formula  space group  case  functional  remark  result  lab value
Ag2S3  Fdd2  electrons  r2SCAN with spin–orbit coupling  The undoped crystal's own electrons and holes change the coefficient by 10 μV/K or more up to 10¹⁸ per cm³ at 900 K, and the second set's often at heavier doping and lower temperature too. Those values hang on the gap, and on giving electrons and holes the same relaxation time. r2SCAN usually makes a gap too narrow. HSE06 gives these bands a gap of 1.71 eV  maximum PF/τ at 300 K 11 ×10¹⁰ W/(m K² s); maximum PF/τ at 600 K 29 ×10¹⁰ W/(m K² s); maximum PF/τ at 900 K 41 ×10¹⁰ W/(m K² s)  -
NbSe₃ (001)/IrO₂ (100)  -  -  r2SCAN+rVV10  -  work of separation per unit area 1.13 J m⁻²; d_min (film–substrate) 1.93 angstrom; V_CPD -1.66 eV  -
Er₂Na₃SbTe₆  No. 12  -  r2SCAN+rVV10 shifted to the HSE06 gap  4f levels left out  calculated onset energy in excess of the band gap E_g 0.10 eV; direct optical absorption onset E_onset at 10 μm⁻¹ 2.49 eV; α at 589 nm (direct transitions only) 0.00 per μm; limiting efficiency of a 0.5-micrometre-thick solar cell based on the direct absorption spectrum 13.3 %  -
Bi₂In₃Ca  No. 15  -  r2SCAN+rVV10  -  R(450 nm) 72 %; R(550 nm) 74 %; R(633 nm) 75 %; R(650 nm) 75 %  -
In₂Mg₅Ca  No. 71  -  DFT-r2SCAN  -  ε_1 at 633 nm -17; ε_2 at 633 nm 32  -
InₓGa₁₋ₓAs (x = 0.6875)/InₓAl₁₋ₓAs (x = 0.6875) interface, (001) orientation, at the in-plane lattice constant of In₀.₇₅Al₀.₂₅P  -  -  HSE06 with spin–orbit coupling  -  conduction band offset E_c(In₀.₆₈₇₅Al₀.₃₁₂₅As) − E_c(In₀.₆₈₇₅Ga₀.₃₁₂₅As) 0.373 eV; valence band offset E_v(In₀.₆₈₇₅Ga₀.₃₁₂₅As) − E_v(In₀.₆₈₇₅Al₀.₃₁₂₅As) 0.156 eV; calculated bandgap of In₀.₆₈₇₅Ga₀.₃₁₂₅As 0.501 eV; calculated bandgap of In₀.₆₈₇₅Al₀.₃₁₂₅As 1.03 eV  -
Sc2PdPt3Si4  P-4m2  -  DFT-r2SCAN  -  shear elastic modulus 32.9 GPa; modulus of elasticity in tension 92.6 GPa; ν 0.41; theoretical density 9.14 g cm⁻³; bulk modulus (K) 159 GPa; universal anisotropy 1.6  -
CrTiV2O6  R3  -  r2SCAN+U  -  per-atom electron population of the occupied Cr(3d) states 4.1; Cr 3d-band center vs. VBM (occupied states) -3.66 eV; per-atom electron population of the occupied Ti(3d) states 2.0; Ti 3d-band center vs. VBM (occupied states) -5.37 eV; per-atom electron population of the occupied V(3d) states 3.2; V 3d-band center vs. VBM (occupied states) -2.11 eV  -
Pb₄S₂SeTe  No. 99  ε_[100] = +3%, uniaxial  DFT-HSE06  -  calculated E_g^dir 0.856 eV; strain-induced change in total energy 4.545 meV atom⁻¹; applied uniaxial stress (σ > 0 for tension) 1.644 GPa  -
ZnScGe₂  No. 139  -  DFT-r2SCAN  -  Zn–Ge nearest-neighbor distance 2.62 angstrom; shortest Ge–Ge distance 2.76 angstrom; Sc–Ge nearest-neighbor distance 2.84 angstrom  -
Nb₃SIBr₆  No. 156  -  r2SCAN+rVV10  -  principal component of the electric field gradient at the niobium site -11.6 ×10²¹ V/m²; asymmetry parameter η of the Nb EFG tensor 0.02; abs(C_Q) for Nb 89.8 MHz; highest-frequency Nb NQR line 15.0 MHz; principal component of the electric field gradient at the sulfur site -2.22 ×10²¹ V/m²; asymmetry parameter η of the S EFG tensor 0.00  -
Au (001) on ZrO₂ (1̄11) (baddeleyite structure)  -  -  r2SCAN+rVV10 with HSE06 band edges  -  Schottky barrier to the conduction band 1.83 eV  Au on ZrO2: Schottky barrier for electrons = 3.5 eV (ALD film on (100) Si, internal photoemission)
AgZnGaS3  Cm  at 300 K  DFT-r2SCAN  -  lattice thermal conductivity (k_L) 3.1 W/(m K); isotopically pure lattice thermal conductivity 3.1 W/(m K); lattice thermal conductivity at a grain size of 100 nm 1.7 W/(m K); lattice thermal diffusivity 1.7 mm²/s; constant-volume heat capacity 1.80 MJ/(m³ K); heat-capacity-weighted relative anharmonic linewidth (% of phonon frequency) 2.8  -
Hf2RuGa3  P63/mmc  -  DFT-r2SCAN  -  Drude plasma frequency 2.82 eV; rms Fermi velocity ⟨v_F²⟩^(1/2) 2.83 ×10⁵ m/s; ρ_0λ product 20.3 ×10⁻¹⁶ Ω m²; ω_p,min 2.26 eV; Drude plasma energy (maximum over directions) 3.70 eV; product of bulk resistivity and mean free path (ρ_0λ) along the optimal axis 13.0 ×10⁻¹⁶ Ω m²  -
RuTl₂KBr₈  No. 10  -  r2SCAN+rVV10  -  principal component of the electric field gradient at the potassium site 1.28 ×10²¹ V/m²; asymmetry parameter η of the K EFG tensor 0.88; abs(C_Q) for K 1.86 MHz; highest-frequency K NQR line 1.05 MHz; principal component of the electric field gradient at the thallium site 8.29 ×10²¹ V/m²; asymmetry parameter η of the Tl EFG tensor 0.36  -
NiFeTaTi  No. 216  -  DFT (LDA)  -  formation enthalpy -0.3 eV/atom  -
CuAg₂AsS₄  No. 82  -  DFT-HSE06  -  calculated bandgap energy 1.3 eV  -
barium hexaselenodiphosphate(IV)  No. 14  (100) slab  DFT-r2SCAN  -  γ_surf 0.2 J m⁻²  -
MoSi2-type PdTi₂  -  ε_[100] = -2.25%, uniaxial  PET-OMAD-S (machine-learned potential)  without LO-TO splitting  highest phonon wavenumber at q = 0 (without LO–TO splitting) 312 cm-1  -
IrFe₃Sc₂  No. 166  neutral Ir antisite on the Fe site (Ir_Fe), 24-atom cell, μ_i = μ_i(pure element)  DFT-PBEsol  -  defect formation energy -0.7 eV  -
HfSiO₄ (101)/bcc W (110)  -  -  r2SCAN+rVV10  this method missed its lab check  bulk static ε_r of the film material along the surface normal 11.4; optical dielectric constant of the film's bulk crystal along the film normal 3.77  -
ZnPdRuBa₂  No. 44  -  DFT-r2SCAN  -  average DOS within approximately ±0.2 eV of the Fermi level 0.497 states/eV per atom  -
Ga₂AlAg₃O₆  No. 12  ε_[001] = +1%, uniaxial  DD-r2SCANH  -  calculated E_g^dir 2.965 eV  -
NaHf2(AsO4)3  R-3c  As on Hf's site  DFT-HSE06  -  (+/-) thermodynamic transition level above the valence band edge 2.86 eV; (+/-) thermodynamic transition level below the conduction band edge 3.33 eV  -
Gd2Mn2Ni5Cu3  Cmc21  (112) surface  DFT-r2SCAN  -  γ_surf 1.8 J m⁻²  -
C₈H₁₂BiCu₂I₅N₄  No. 2  -  r2SCAN+rVV10  -  ΔE(VB1–VB2) 0.01 eV  -
zircon-type hafnium(IV) silicate  -  silicon–oxygen divacancy (v_Si–v_O)  DFT-HSE06  v_O–v_Si(+2) can rearrange into a lower defect; the host may rearrange around v_O–v_Si(+2); v_O–v_Si can rearrange into a lower defect  total spin moment for q = +2 2 Bohr magnetons  -
Ge₃Se₂S  No. 38  -  r2SCAN+rVV10  -  cell volume per atom 23 Å³/atom  -
Sn₂RuLa₆  No. 189  -  DFT-r2SCAN  -  Drude plasma frequency 2.06 eV; rms Fermi velocity ⟨v_F²⟩^(1/2) 2.09 ×10⁵ m/s; ρ_0λ product 27.7 ×10⁻¹⁶ Ω m²; ω_p,min 1.90 eV; Drude plasma energy (maximum over directions) 2.35 eV; product of bulk resistivity and mean free path (ρ_0λ) along the optimal axis 21.9 ×10⁻¹⁶ Ω m²  -
BaMnB₂O₆  No. 148  T/K = 600  r2SCAN+U  -  v_median of heat carriers along the axis of smallest κ 2.3 km/s; median lifetime of heat-carrying phonons along the direction of lowest thermal conductivity 9.7 ps  -
Cs2CuF4  Cmce  at 300 K  DFT-r2SCAN  -  median mean free path of heat carriers 16 nm; median phonon group velocity (heat-carrying modes) 1.5 km/s; median lifetime of heat-carrying phonons 10 ps  -
orthorhombic cobalt monophosphide  -  -  rVV10  -  cell volume per atom 12 Å³/atom  volume = 11.66 Å³/atom (diffraction)